When the Va_Te^0 defect in Cs3CdTe3 (C2/m) (Te-rich) is calculated with r2SCAN+rVV10, the defect formation energy is 1.0 eV.

In experiments on Sr2MnUO6 (P21/c), the density is 6.6 g/cm³ (distorted perovskite, from lattice constant, X-ray). We ran r2SCAN+U on Sr2MnUO6 (P21/c) and found that its energy above the convex hull is 14 meV atom⁻¹ and its mass per unit volume is 6.57 g/cc.

We ran DFT (r2SCAN) on Sr3MgIr2O9 (P-3m1) and found that its unsigned on-site spin magnetic moment (Ir, w/ SOC) is 0.71 Bohr magnetons.

We ran DFT (r2SCAN) on Ti4SnC2Sb (P-6m2) and found that its C 2p orbital occupancy per atom is 3.4, its C 2p-band center vs. E_F (occupied states) is -3.72 eV, its Sb 5s orbital occupancy per atom is 1.6, its Sb 5s-band center vs. E_F (occupied states) is -10.23 eV, its Sb 5p orbital occupancy per atom is 3.5 and its Sb 5p-band center vs. E_F (occupied states) is -4.10 eV.

We ran DFT (PBEsol) on AlGa3Si4O14 (P1) and found that its ΔH_f is -2.6 eV per atom.

When the Li_i defect in zirconium disulfide (R-3m) (in the growth that favours it most) is calculated with r2SCAN+rVV10 with HSE06 band edges, the charge-state +1 formation energy (E_F at the VB maximum) is -1.64 eV and the charge-state 0 formation energy (E_F at the VB maximum) is -0.02 eV.

We ran r2SCAN shifted to the HSE06 gap on Sr7TiN6 (Pbcn) and found that its computed onset–gap separation (E_onset − E_gap) is 0.33 eV, its lowest photon energy with direct absorption coefficient α_dir ≥ 10 μm⁻¹ is 3.11 eV, its α at 589 nm (direct transitions only) is 0.00 per μm and its ideal solar cell efficiency η (thickness L = 0.5 μm, direct absorption) is 8.9 %.

We ran DFT (PBEsol) on LaRhSi (P4/nmm) (remark: without LO-TO splitting) and found that its highest phonon wavenumber at q = 0 (without LO–TO splitting) is 329 cm-1.

We ran DFT (r2SCAN) on ThH2S (Pmmn) and found that its Th 6d orbital occupancy per atom is 2.3, its Th 5f orbital occupancy per atom is 0.6, its occupied Th 5f band centre relative to the VBM is -1.84 eV, its H 1s orbital occupancy per atom is 1.1, its occupied H 1s band centre relative to the VBM is -2.98 eV and its S 3p orbital occupancy per atom is 4.5.

When amorphous As0.4Se0.35Ge0.25 is calculated with r2SCAN+rVV10 (remark: a learned potential made the glass), the dens. is 4.63 g/cc.

We ran DFT (r2SCAN) on Ta6NiRh5 (Immm) and found that its ρλ figure of merit along the worst transport axis is 8.74 ×10⁻¹⁶ Ω m².

We ran r2SCAN+rVV10 on C13H14N2O4 (P21) and found that its electron band mass is 8.90 mₑ.

When Pd2Se3 (Pmmn) is calculated with r2SCAN+rVV10, the mass per unit volume is 6.31 g/cc, the energy relative to the most stable decomposition products is 35 meV atom⁻¹ and the cohesive energy of the solid is 3.71 eV per atom.

When GdScO3 (Pnma) is measured, the volume is 12.47 Å³/atom (diffraction). When GdScO3 (Pnma) is calculated with DFT (r2SCAN), the cell volume per atom is 13 Å3/atom.

We ran hybrid DFT (HSE06) on the N_S defect in In2GeS4 (Pnma) (site 4c at 0.09 0.25 0.45) and found that its transition level ε(+/−) measured from the VBM is 0.50 eV and its transition level ε(+/−) measured down from the CBM is 0.79 eV.

We ran rMS-RPBEl on Sn2Au4SbBi (I4/mmm) (remark: doubtful) and found that its DOS within ~0.2 eV of E_F is 0.518 states/eV per atom.

When NaCu2SnF8 (Cmmm) is calculated with r2SCAN+U, the spin polarization of the current is -100 %.

When RaLa2CoS5 (I4/mcm) is calculated with DFT (r2SCAN), the electron effective mass in the ab plane is 4.5 mₑ and the electron m* (∥ c) is 2.7 mₑ.

When ZnInAsSe (Pmn21) is calculated with DFT (r2SCAN), the cell volume per atom is 26 Å3/atom.

When YCu2Al3 (P6/mmm) (elements: metals) is calculated with DFT (r2SCAN), the energy cost of the most favourable interchange of two atoms of different species is 0.66 eV.

We ran DFT (r2SCAN) on Zr6CoPd (I4/mmm) and found that its bulk elastic modulus is 110 GPa.

We ran DFT (r2SCAN) on Cu3Ga4Se8 (P-4) and found that its elastic constant C16 is 0.0 GPa.

We ran r2SCAN+U on Na5Fe3F14 (P21/c) (remark: has imaginary modes; without LO-TO splitting) and found that its highest phonon wavenumber at q = 0 (without LO–TO splitting) is 608 cm-1.

When C10H11N3O2S (Cc) is calculated with r2SCAN+rVV10, the energy separation between the two highest valence bands is 0.00 eV.